DFT results

Q: What does PBEsol+D3 give for AlB2GaN4 [Amm2, orthorhombic] (remark: doubtful: it includes the strain energy of another functional's geometry)?
A: The E_form is -0.87 eV atom⁻¹.

Q: What does r2SCAN give for O15Ti8 [C2/m, monoclinic]?
A: The E_form is -3.26 eV atom⁻¹.
Experimentally, O15Ti8 (P-1) has a formation enthalpy of -7105 kJ/mol (298 K).

Task: estimate the PET-OMAD-S (machine-learned potential) result for Mo3Ta3W2 [Immm, orthorhombic].
Answer: E_form -0.15 eV atom⁻¹

Q: What does r2SCAN give for MoSSe3W [Pmn2_1, orthorhombic] (remark: doubtful: it includes the strain energy of another functional's geometry)?
A: The E_form is -0.75 eV atom⁻¹.

Task: estimate the r2SCAN result for O12Rb2Te3Zr [R-3m, rhombohedral].
Answer: E_form -1.76 eV atom⁻¹

Q: What does LDA give for Ag3VO4 [Imm2]?
A: The E_form is -1.06 eV atom⁻¹.

Task: estimate the r2SCAN result for Zr3TiIn [Cmcm].
Answer: E_form -0.17 eV atom⁻¹

Q: What does r2SCAN give for LiRh4Sb4Ta3 [I-42m, tetragonal]?
A: The E_form is -0.65 eV atom⁻¹.

Q: What does rev-vdW-DF2 give for NNa2 [Fmmm, orthorhombic]?
A: The E_form is 0.01 eV atom⁻¹.

Task: estimate the r2SCAN+rVV10 result for Ba3InAs3 [Pnma].
Answer: E_form -1.23 eV atom⁻¹

Task: estimate the HSE06 result for CsSc3Nb2W2O16 [P2/c].
Answer: E_form -2.85 eV atom⁻¹

Task: estimate the r2SCAN result for B2CsNbO6 [Pmn2_1, orthorhombic].
Answer: E_form -2.71 eV atom⁻¹

Task: estimate the r2SCAN result for AgLuSe2 [P2_12_12_1, orthorhombic].
Answer: E_form -1.35 eV atom⁻¹

Task: estimate the N12 result for IrBiO4 [P21/c] (remark: doubtful: it includes the strain energy of another functional's geometry).
Answer: E_form -0.92 eV atom⁻¹

Task: estimate the r2SCAN result for B4CuO10Tm2 [P2_1/c, monoclinic].
Answer: E_form -2.88 eV atom⁻¹

Q: What does r2SCAN give for a configurationally random alloy of IrSbTe0.75S0.25 [P2_13, cubic]?
A: The E_form is -0.47 eV atom⁻¹.

Task: estimate the r2SCAN result for Ag2Sn2Sr [I4/mmm, tetragonal].
Answer: E_form -0.38 eV atom⁻¹

Task: estimate the HSE06 result for Hg2MgTe5Zn2 [Imm2, orthorhombic].
Answer: E_form -0.56 eV atom⁻¹

Q: What does LDA give for WO3 (tungstic oxide) [P2_1/c, monoclinic] (remark: doubtful: it includes the strain energy of another functional's geometry)?
A: The E_form is -2.49 eV atom⁻¹.
In experiments on WO3 (monoclinic, P21/c), the formation enthalpy is -842.7 kJ/mol, or -2.184 eV/atom (298 K).

Q: What does r2SCAN+U give for F2Mn3O4 [P-1, triclinic]?
A: The E_form is -2.17 eV atom⁻¹.

Q: What does WC give for GeSbTi6 [Amm2, orthorhombic] (superlattice period 1 + 1)?
A: The E_form is -0.42 eV atom⁻¹.

Task: estimate the HSE06+D3 result for AlAs (aluminium arsenide).
Answer: E_form -0.55 eV atom⁻¹
As measured, it has a formation enthalpy of -120 kJ/mol (298 K, thermochemical tables).

Task: estimate the r2SCAN result for Al2CaZn4 [I4/mmm, tetragonal].
Answer: E_form -0.15 eV atom⁻¹

Q: What does HSE06 give for C2InNb4Si [P-6m2, hexagonal] (remark: doubtful: it includes the strain energy of another functional's geometry)?
A: The E_form is -0.63 eV atom⁻¹.